Simulation summary

With GFN1-xTB (tight binding), we obtain for Ga5InP4As2 in Cm a softest optical mode frequency at q = 0 (negative if unstable) of 42.67 cm^-1. Calculations on GaBAs2 in P-4m2 (under biaxial strain of +2% in the (001) plane) with DFT (PBEsol) yield a softest optical mode frequency at q = 0 (negative if unstable) of 107.4 cm^-1, an isotropic average of the lattice thermal conductivity tensor at room temperature of 44.15 W/mK, an in-plane (⊥ c) lattice thermal conductivity at room temperature of 48.79 W/mK, a lattice thermal conductivity in the c direction at room temperature of 34.87 W/mK and an average lattice thermal conductivity of the isotopically pure crystal at room temperature of 46.55 W/mK. Calculations on γ-TiAl in P4/mmm with MEAM (force field) yield a softest optical mode frequency at q = 0 (negative if unstable) of 233.6 cm^-1. With MACE-MPA-0 (machine-learned potential), we obtain for LiRhO2 in R-3m a softest optical mode frequency at q = 0 (negative if unstable) of -119.0 cm^-1. With PET-MAD-S 1.6 (machine-learned potential), we obtain for HfMoCN in P3m1 a softest optical mode frequency at q = 0 (negative if unstable) of 139.2 cm^-1. With DFT-LDA, we obtain for InAs (+1.5% [111] uniaxial strain) a softest optical mode frequency at q = 0 (negative if unstable) of 212.1 cm^-1. Calculations on Li2CP2 in I4/mmm with DFT-LDA yield a softest optical mode frequency at q = 0 (negative if unstable) of 78.36 cm^-1. With DFT (PBEsol), we obtain for Ca3BN3 in P4/mmm (under biaxial strain of -2.4% in the (001) plane) a softest optical mode frequency at q = 0 (negative if unstable) of 104.8 cm^-1. Calculations on Mo3Ti in Pm-3n with DFT (PBEsol) yield a softest optical mode frequency at q = 0 (negative if unstable) of 121.9 cm^-1, an electron-phonon coupling constant λ of 0.494 and an electronic mean free path at room temperature of 3.310 nm. Calculations on rock-salt ScS in Fm-3m (+2% biaxial strain in the (111) plane) with DFT (PBEsol) yield a softest optical mode frequency at q = 0 (negative if unstable) of 312.2 cm^-1, a phonon contribution to the c-axis resistivity at room temperature of 31.99 μΩ cm, an electron-phonon coupling constant λ of 0.863 and an electronic mean free path at room temperature of 2.773 nm. In the lab, unstrained ScS (Fm-3m) shows a resistivity of 20 μΩ cm (300 K). In the lab, unstrained ScS (rocksalt, Fm-3m) shows an electron–phonon coupling constant of 0.61 (ceramic, by McMillan's formula, specific heat with McMillan formula). With DFT (PBEsol), we obtain for LiAlGe in P4/nmm a softest optical mode frequency at q = 0 (negative if unstable) of 76.34 cm^-1. Calculations on rock-salt SrS in Fm-3m (under biaxial strain of +3% in the (111) plane) with DFT (PBEsol) yield a softest optical mode frequency at q = 0 (negative if unstable) of 166.1 cm^-1, an ε∞ (isotropic average) of 4.788, an isotropic average of the lattice thermal conductivity tensor at room temperature of 9.015 W/mK, an in-plane (⊥ c) lattice thermal conductivity at room temperature of 8.791 W/mK, a lattice thermal conductivity in the c direction at room temperature of 9.463 W/mK and an average lattice thermal conductivity of the isotopically pure crystal at room temperature of 9.069 W/mK. In the lab, unstrained SrS (rock-salt, Fm-3m) shows an electronic permittivity of 4.36. With DFT (PBEsol), we obtain for β-Li3Sb (under biaxial strain of +1.6% in the (001) plane) a softest optical mode frequency at q = 0 (negative if unstable) of 160.8 cm^-1. Calculations on Na4Br3Cl in Pm-3m with DFT (PBE) yield a softest optical mode frequency at q = 0 (negative if unstable) of 56.51 cm^-1. With PET-OMAD-S (machine-learned potential), we obtain for GaAl2NAs2 in I-4m2 a softest optical mode frequency at q = 0 (negative if unstable) of 74.75 cm^-1. Calculations on fluorite-type BaF2 (-1.2% [001] uniaxial strain) with DFT (PBEsol) yield a softest optical mode frequency at q = 0 (negative if unstable) of 185.2 cm^-1, an isotropic average of the lattice thermal conductivity tensor at room temperature of 7.128 W/mK, an in-plane (⊥ c) lattice thermal conductivity at room temperature of 7.171 W/mK, a lattice thermal conductivity in the c direction at room temperature of 7.041 W/mK and an average lattice thermal conductivity of the isotopically pure crystal at room temperature of 7.146 W/mK. Experimentally, unstrained BaF2 (Fm-3m) has a thermal conductivity of 6.8 W/(m K) (300 K). Experimentally, unstrained BaF2 (cubic, Fm-3m) has a thermal conductivity of 11.7 W/(m K) (286 K). Experimentally, unstrained BaF2 (fluorite, Fm-3m) has a thermal conductivity of 11.72 W/(m K) (single crystal, 286 K). Calculations on In2GaAlP4 in Cm (under biaxial strain of -1% in the (001) plane) with DFT (PBEsol) yield a softest optical mode frequency at q = 0 (negative if unstable) of 53.83 cm^-1. With DFT (PBEsol), we obtain for ω-Ti a softest optical mode frequency at q = 0 (negative if unstable) of 138.6 cm^-1. With DFT (PBEsol), we obtain for wurtzite SiGe (under biaxial strain of -1.6% in the (0001) plane) a softest optical mode frequency at q = 0 (negative if unstable) of 68.46 cm^-1. With rigid-ion Morse (force field), we obtain for Cu2O in Pn-3m (+1% uniaxial strain along [001]) a softest optical mode frequency at q = 0 (negative if unstable) of -35.20 cm^-1. Calculations on Ta3AlC in Pm-3m with SevenNet-l3i5 (machine-learned potential) yield a softest optical mode frequency at q = 0 (negative if unstable) of 84.22 cm^-1. With DFT (PBEsol), we obtain for Cs2NaSbCl6 double perovskite in Fm-3m a softest optical mode frequency at q = 0 (negative if unstable) of -27.28 cm^-1, an ε∞ (isotropic average) of 3.243, a directionally averaged long-wavelength refractive index of 1.801 and an optical anisotropy Δn (ne − no) of 0.000. Calculations on TaNbN2 in P-6m2 with PET-OMat-S (machine-learned potential) yield a softest optical mode frequency at q = 0 (negative if unstable) of 170.3 cm^-1. Calculations on hexagonal La2O2S with PET-OMat-S (machine-learned potential) yield a softest optical mode frequency at q = 0 (negative if unstable) of 98.41 cm^-1. With PET-OMat-S (machine-learned potential), we obtain for YBi2O4F in P4/mmm a softest optical mode frequency at q = 0 (negative if unstable) of -93.17 cm^-1. With DFT-LDA, we obtain for InP (+2% [111] uniaxial strain) a softest optical mode frequency at q = 0 (negative if unstable) of 297.6 cm^-1. Calculations on LiBSnO4 in I-4 with PET-OMat-S (machine-learned potential) yield a softest optical mode frequency at q = 0 (negative if unstable) of 187.3 cm^-1, an isotropic average of the lattice thermal conductivity tensor at room temperature of 7.811 W/mK, an in-plane (⊥ c) lattice thermal conductivity at room temperature of 8.016 W/mK, a lattice thermal conductivity in the c direction at room temperature of 7.403 W/mK and an average lattice thermal conductivity of the isotopically pure crystal at room temperature of 8.013 W/mK. Calculations on rhombohedral KNbO3 in R3m (at 2 GPa) with DFT (PBEsol) yield a softest optical mode frequency at q = 0 (negative if unstable) of 178.9 cm^-1, an isotropic average of the lattice thermal conductivity tensor at room temperature of 8.798 W/mK, an in-plane (⊥ c) lattice thermal conductivity at room temperature of 8.817 W/mK, a lattice thermal conductivity in the c direction at room temperature of 8.760 W/mK and an average lattice thermal conductivity of the isotopically pure crystal at room temperature of 8.851 W/mK. As measured, KNbO3 (orthorhombic, Amm2) at ambient pressure has a thermal conductivity of 4 W/(m K). Calculations on W3Nb2 in I4/mmm with DFT (r2SCAN) yield a softest optical mode frequency at q = 0 (negative if unstable) of 104.7 cm^-1. Calculations on a 2D form of InTe with PET-OMAD-S+D3(BJ) (machine-learned potential) yield a softest optical mode frequency at q = 0 (negative if unstable) of 28.35 cm^-1. With DFT (PBEsol), we obtain for NiCuAl in P3m1 a softest optical mode frequency at q = 0 (negative if unstable) of 111.9 cm^-1, a phonon-limited in-plane resistivity ρab at room temperature of 8.907 μΩ cm, a phonon contribution to the c-axis resistivity at room temperature of 6.298 μΩ cm, an electron-phonon coupling constant λ of 0.219 and an electronic mean free path at room temperature of 11.75 nm. Calculations on LaLuO3 in P3m1 with DFT (PBE) yield a softest optical mode frequency at q = 0 (negative if unstable) of 93.94 cm^-1, an ε∞ (isotropic average) of 4.498, a directionally averaged long-wavelength refractive index of 2.121 and an optical anisotropy Δn (ne − no) of -0.043.